Calculations on cubic TiS$_2$ (space group Fd$\bar{3}$m, cubic) with PET-OMAD-S (machine-learned potential) yield a mean linear thermal expansion coefficient at 300 K of 18.11 10⁻⁶/K, a mean Grüneisen parameter at 300 K of 1.329, a heat capacity at constant pressure at 300 K of 68.64 J/(mol K) and an entropy at 298.15 K of 79.65 J/(mol K). As measured, TiS2 (A (low-temperature solid), P-3m1) has a heat capacity of 67.91 J/(mol K) (298 K). As measured, TiS2 (C6, P-3m1) has a linear thermal expansion coefficient of 9.6 10⁻⁶/K (along a, 298 K, Ti1+xS2, x near 0). As measured, TiS2 (trigonal, P-3m1) has a standard entropy of 78 J/(mol K) (298 K).
With r²SCAN, we obtain for rock-salt CsF (space group Fm-3m) a mean linear thermal expansion coefficient at 300 K of 31.80 10⁻⁶/K, a mean Grüneisen parameter at 300 K of 1.690, a heat capacity at constant pressure at 300 K of 50.88 J/(mol K) and an entropy at 298.15 K of 91.20 J/(mol K). As measured, CsF (Fm-3m) has a linear thermal expansion coefficient of 31.7 10⁻⁶/K, a Grüneisen parameter of 1.49 (NaCl structure, 298 K, thermal expansion data), a heat capacity of 51.1 J/(mol K) (298 K) and a standard entropy of 93 J/(mol K) (298 K).
Calculations on the V-Cr compound VCr (space group Pm$\bar{3}$m, cubic) with PBEsol yield a mean linear thermal expansion coefficient at 300 K of 6.862 10⁻⁶/K, a mean Grüneisen parameter at 300 K of 1.569, a heat capacity at constant pressure at 300 K of 45.82 J/(mol K) and an entropy at 298.15 K of 46.76 J/(mol K).
Calculations on B2 YZn (space group Pm-3m) (at 2 GPa) with PET-OMAD-S (machine-learned potential) yield a mean linear thermal expansion coefficient at 300 K of 11.62 10⁻⁶/K, a mean Grüneisen parameter at 300 K of 1.222, a heat capacity at constant pressure at 300 K of 49.10 J/(mol K) and an entropy at 298.15 K of 82.96 J/(mol K).
With PBEsol, we obtain for beta-PtO2 (space group Pnnm) a mean linear thermal expansion coefficient at 300 K of 4.908 10⁻⁶/K, a mean Grüneisen parameter at 300 K of 1.224, a heat capacity at constant pressure at 300 K of 52.95 J/(mol K) and an entropy at 298.15 K of 47.58 J/(mol K).
With PBEsol, we obtain for Pt4S3O (space group I-42m) a mean linear thermal expansion coefficient at 300 K of 4.017 10⁻⁶/K, a mean Grüneisen parameter at 300 K of 0.822, a heat capacity at constant pressure at 300 K of 169.52 J/(mol K) and an entropy at 298.15 K of 217.60 J/(mol K).
Calculations on Os (space group P6$_3$/mmc, hexagonal) with r²SCAN yield a mean linear thermal expansion coefficient at 300 K of 4.819 10⁻⁶/K, a mean Grüneisen parameter at 300 K of 2.224, a heat capacity at constant pressure at 300 K of 24.25 J/(mol K) and an entropy at 298.15 K of 32.10 J/(mol K). In the lab, it shows a linear thermal expansion coefficient of 5 10⁻⁶/K (at STP), a Grüneisen parameter of 2 (close-packed), a heat capacity of 24.6 J/(mol K) (hcp, 273 K) and a standard entropy of 33 J/(mol K) (298 K).
Calculations on KTaO3 (space group R-3) with r²SCAN yield a mean linear thermal expansion coefficient at 300 K of 10.60 10⁻⁶/K, a mean Grüneisen parameter at 300 K of 1.122, a heat capacity at constant pressure at 300 K of 98.05 J/(mol K) and an entropy at 298.15 K of 112.90 J/(mol K). In experiments on KTaO3 (Pm-3m), the heat capacity is 100 J/(mol K) (powder, 303.15 K, differential scanning calorimetry). In experiments on KTaO3 (cubic perovskite, Pm-3m), the linear thermal expansion coefficient is 6.7 10⁻⁶/K (single crystal). In experiments on KTaO3 (perovskite, Pm-3m), the Grüneisen parameter is 1.3 (single crystal, 298 K).
Calculations on B2 LuPd with PBEsol yield a mean linear thermal expansion coefficient at 300 K of 12.62 10⁻⁶/K, a mean Grüneisen parameter at 300 K of 2.012, a heat capacity at constant pressure at 300 K of 50.94 J/(mol K) and an entropy at 298.15 K of 94.76 J/(mol K).
Calculations on the molybdenum aluminum germanide Mo$_6$AlGe (space group Pm$\bar{3}$, cubic) with r²SCAN yield a mean linear thermal expansion coefficient at 300 K of 6.006 10⁻⁶/K, a mean Grüneisen parameter at 300 K of 1.752, a heat capacity at constant pressure at 300 K of 185.84 J/(mol K) and an entropy at 298.15 K of 214.56 J/(mol K).
With PBEsol, we obtain for the potassium cadmium arsenide K$_4$CdAs$_2$ (space group R$\bar{3}$m, rhombohedral) a mean linear thermal expansion coefficient at 300 K of 27.02 10⁻⁶/K, a thermal expansion coefficient across the c axis at 300 K of 35.44 10⁻⁶/K, a thermal expansion coefficient along the c axis at 300 K of 10.19 10⁻⁶/K, a mean Grüneisen parameter at 300 K of 1.193, a heat capacity at constant pressure at 300 K of 175.49 J/(mol K) and an entropy at 298.15 K of 326.27 J/(mol K).
Calculations on SiC$_3$O$_8$ (space group C2, monoclinic) with r²SCAN yield a mean linear thermal expansion coefficient at 300 K of 6.595 10⁻⁶/K, a mean Grüneisen parameter at 300 K of 0.807, a heat capacity at constant pressure at 300 K of 149.2 J/(mol K) and an entropy at 298.15 K of 110.64 J/(mol K).
Calculations on calcite-type GaBO3 (space group R-3c) with PBEsol yield a mean linear thermal expansion coefficient at 300 K of 6.189 10⁻⁶/K, a mean Grüneisen parameter at 300 K of 1.221, a heat capacity at constant pressure at 300 K of 77.80 J/(mol K) and an entropy at 298.15 K of 63.80 J/(mol K).
With PBEsol, we obtain for the Ni-Au-In compound Ni$_3$AuIn$_8$ (space group Pm$\bar{3}$m, cubic) a mean linear thermal expansion coefficient at 300 K of 15.06 10⁻⁶/K, a mean Grüneisen parameter at 300 K of 1.968, a heat capacity at constant pressure at 300 K of 301.3 J/(mol K) and an entropy at 298.15 K of 492.6 J/(mol K).
With r²SCAN, we obtain for cubic GaAs a mean linear thermal expansion coefficient at 300 K of 6.279 10⁻⁶/K, a mean Grüneisen parameter at 300 K of 0.811, a heat capacity at constant pressure at 300 K of 46.58 J/(mol K) and an entropy at 298.15 K of 64.26 J/(mol K). As measured, it has a linear thermal expansion coefficient of 5.7 10⁻⁶/K (293 to 473 K), a Grüneisen parameter of 0.75 (high-temperature value, thermal expansion), a heat capacity of 50.6 J/(mol K) (zincblende, 300 K) and a standard entropy of 64.2 J/(mol K) (zincblende, 298.15 K).
With r²SCAN, we obtain for hcp Ir (space group P6$_3$/mmc, hexagonal) a mean linear thermal expansion coefficient at 300 K of 6.907 10⁻⁶/K, a mean Grüneisen parameter at 300 K of 2.711, a heat capacity at constant pressure at 300 K of 25.26 J/(mol K) and an entropy at 298.15 K of 37.66 J/(mol K). Experiment gives Ir (Fm-3m) a linear thermal expansion coefficient of 6.8 10⁻⁶/K (approximate design value) and a Grüneisen parameter of 1.97. Experiment gives Ir (fcc, Fm-3m) a heat capacity of 25.7 J/(mol K) (293 K) and a standard entropy of 8.48 cal/(mol K) (298 K).
With PBEsol, we obtain for Zr$_2$SiGeO$_8$ (space group I$\bar{4}$, tetragonal) a mean linear thermal expansion coefficient at 300 K of 4.438 10⁻⁶/K, a mean Grüneisen parameter at 300 K of 1.075, a heat capacity at constant pressure at 300 K of 209.3 J/(mol K) and an entropy at 298.15 K of 176.0 J/(mol K).
Calculations on rock-salt HfC (space group Fm-3m) with PBEsol yield a mean linear thermal expansion coefficient at 300 K of 5.355 10⁻⁶/K, a mean Grüneisen parameter at 300 K of 1.605, a heat capacity at constant pressure at 300 K of 37.90 J/(mol K) and an entropy at 298.15 K of 38.84 J/(mol K). Experimentally, it has a linear thermal expansion coefficient of 6.59 10⁻⁶/K (298 to 885 K), a heat capacity of 36.2 J/(mol K) (ceramic) and a standard entropy of 9.85 cal/(mol K) (298 K).
With r²SCAN, we obtain for Mg2TeSe (space group P-4m2) a mean linear thermal expansion coefficient at 300 K of 6.104 10⁻⁶/K, a mean Grüneisen parameter at 300 K of 0.615, a heat capacity at constant pressure at 300 K of 93.16 J/(mol K) and an entropy at 298.15 K of 139.48 J/(mol K).
Calculations on the ruthenium hafnium silicide Ru$_2$HfSi (space group P4/mmm, tetragonal) with PBEsol yield a mean linear thermal expansion coefficient at 300 K of 7.639 10⁻⁶/K, a mean Grüneisen parameter at 300 K of 2.113, a heat capacity at constant pressure at 300 K of 93.28 J/(mol K) and an entropy at 298.15 K of 115.40 J/(mol K).
Calculations on fcc La (space group Fm-3m) with PBEsol yield a mean linear thermal expansion coefficient at 300 K of 2.098 10⁻⁶/K, a mean Grüneisen parameter at 300 K of 0.134, a heat capacity at constant pressure at 300 K of 25.96 J/(mol K) and an entropy at 298.15 K of 58.96 J/(mol K). As measured, La (A3 (hexagonal), P63/mmc) has a heat capacity of 27.8 J/(mol K) (298 K). As measured, La (Mg type) has a standard entropy of 13.6 cal/(mol K) (298 K). As measured, La (P63/mmc) has a Grüneisen parameter of 1 (approximate). As measured, La (double hcp, P63/mmc) has a linear thermal expansion coefficient of 5.2 10⁻⁶/K (polycrystal, 293 K).
Calculations on body-centered cubic V (R$\bar{3}$m starting geometry) with LDA yield a mean linear thermal expansion coefficient at 300 K of 7.739 10⁻⁶/K, a mean Grüneisen parameter at 300 K of 1.511, a heat capacity at constant pressure at 300 K of 24.50 J/(mol K) and an entropy at 298.15 K of 29.93 J/(mol K). Measurements on V (Im-3m) find a linear thermal expansion coefficient of 8.3 10⁻⁶/K (bcc, 296 to 373 K), a Grüneisen parameter of 1.29 (at normal volume (V/V0 = 1)), a heat capacity of 25.6 J/(mol K) (bcc, 293 K) and a standard entropy of 28.9 J/(mol K) (298.15 K, evaluated compilation).
With PBEsol, we obtain for ZB InP a mean linear thermal expansion coefficient at 300 K of 4.512 10⁻⁶/K, a mean Grüneisen parameter at 300 K of 0.610, a heat capacity at constant pressure at 300 K of 45.34 J/(mol K) and an entropy at 298.15 K of 64.54 J/(mol K). In the lab, it shows a linear thermal expansion coefficient of 4.5 10⁻⁶/K (cubic), a Grüneisen parameter of 0.6 (high-temperature value, thermal expansion), a heat capacity of 46.95 J/(mol K) (298 K) and a standard entropy of 59.8 J/(mol K) (298 K).
Calculations on osbornite (TiN) with PET-OMAD-S (machine-learned potential) yield a mean linear thermal expansion coefficient at 300 K of 5.561 10⁻⁶/K, a mean Grüneisen parameter at 300 K of 1.445, a heat capacity at constant pressure at 300 K of 36.74 J/(mol K) and an entropy at 298.15 K of 30.28 J/(mol K). Experimentally, TiN (Fm-3m) has a linear thermal expansion coefficient of 9.5 10⁻⁶/K (sodium chloride structure), a heat capacity of 37.1 J/(mol K) (298.15 K) and a standard entropy of 7.24 cal/(mol K) (S(298.15 K) - S(0 K)).
Calculations on L12 TiAl3 (space group Pm-3m) with PBEsol yield a mean linear thermal expansion coefficient at 300 K of 11.62 10⁻⁶/K, a mean Grüneisen parameter at 300 K of 1.618, a heat capacity at constant pressure at 300 K of 90.92 J/(mol K) and an entropy at 298.15 K of 90.92 J/(mol K). As measured, TiAl3 (γ, I4/mmm) has a standard entropy of 94.6 J/(mol K) (298 K). As measured, TiAl3 (I4/mmm) has a linear thermal expansion coefficient of 10.65 10⁻⁶/K (293 to 1143 K) and a heat capacity of 90.48 J/(mol K) (powder, 298.15 K, adiabatic calorimetry).
Calculations on Li$_3$HF$_2$ (space group C2/c, monoclinic) with PET-OMAD-S (machine-learned potential) (remark: doubtful) yield a mean linear thermal expansion coefficient at 300 K of 34.25 10⁻⁶/K, a mean Grüneisen parameter at 300 K of 1.608, a heat capacity at constant pressure at 300 K of 111.06 J/(mol K) and an entropy at 298.15 K of 87.12 J/(mol K).
With PBEsol, we obtain for t-HfO$_2$ (under 2.5 GPa) a mean linear thermal expansion coefficient at 300 K of 9.316 10⁻⁶/K, a thermal expansion coefficient across the c axis at 300 K of 8.031 10⁻⁶/K, a thermal expansion coefficient along the c axis at 300 K of 11.88 10⁻⁶/K, a mean Grüneisen parameter at 300 K of 2.054 and a heat capacity at constant pressure at 300 K of 57.36 J/(mol K). In the lab, HfO2 (P21/c) at ambient pressure shows a linear thermal expansion coefficient of 5.27 10⁻⁶/K (295 K, compiled room-temperature measurements) and a heat capacity of 60.3 J/(mol K) (298.15 K, evaluated compilation). In the lab, HfO2 (monoclinic, P21/c) at ambient pressure shows a linear thermal expansion coefficient of 5.85 10⁻⁶/K (298 to 1273 K). In the lab, HfO2 (phase not stated) at ambient pressure shows a linear thermal expansion coefficient of 6.5 10⁻⁶/K.
Calculations on cubic SrF$_2$ with PET-OMAD-S (machine-learned potential) yield a mean linear thermal expansion coefficient at 300 K of 18.76 10⁻⁶/K, a mean Grüneisen parameter at 300 K of 1.747, a heat capacity at constant pressure at 300 K of 70.14 J/(mol K) and an entropy at 298.15 K of 82.71 J/(mol K). Experimentally, SrF2 (Fm-3m) has a linear thermal expansion coefficient of 18 10⁻⁶/K (fluorite, 300 K), a Grüneisen parameter of 1.62 (fluorite, thermal expansion data), a heat capacity of 69.9 J/(mol K) (295 K) and a standard entropy of 82.1 J/(mol K) (298 K).
Calculations on the Sc-Cu-Ru compound Sc$_4$CuRu$_3$ (space group Im$\bar{3}$m, cubic) with PET-OMAD-S (machine-learned potential) yield a mean linear thermal expansion coefficient at 300 K of 9.947 10⁻⁶/K, a mean Grüneisen parameter at 300 K of 1.575, a heat capacity at constant pressure at 300 K of 189.84 J/(mol K) and an entropy at 298.15 K of 252.96 J/(mol K).
With LDA, we obtain for B2 ScRu (space group Pm-3m) a mean linear thermal expansion coefficient at 300 K of 8.480 10⁻⁶/K, a mean Grüneisen parameter at 300 K of 1.680, a heat capacity at constant pressure at 300 K of 48.32 J/(mol K) and an entropy at 298.15 K of 62.24 J/(mol K).
Calculations on Sc$_2$SbAs (space group P4/mmm, tetragonal) with PET-OMAD-S (machine-learned potential) (remark: doubtful: differences from other cells or methods may come from unequal k-meshes, smearings or other settings) yield a mean linear thermal expansion coefficient at 300 K of 14.82 10⁻⁶/K, a mean Grüneisen parameter at 300 K of 1.913, a heat capacity at constant pressure at 300 K of 96.56 J/(mol K) and an entropy at 298.15 K of 132.92 J/(mol K).
With PBEsol, we obtain for PdPt3As8 (space group R-3) a mean linear thermal expansion coefficient at 300 K of 7.317 10⁻⁶/K, a mean Grüneisen parameter at 300 K of 1.518, a heat capacity at constant pressure at 300 K of 280.9 J/(mol K) and an entropy at 298.15 K of 359.2 J/(mol K).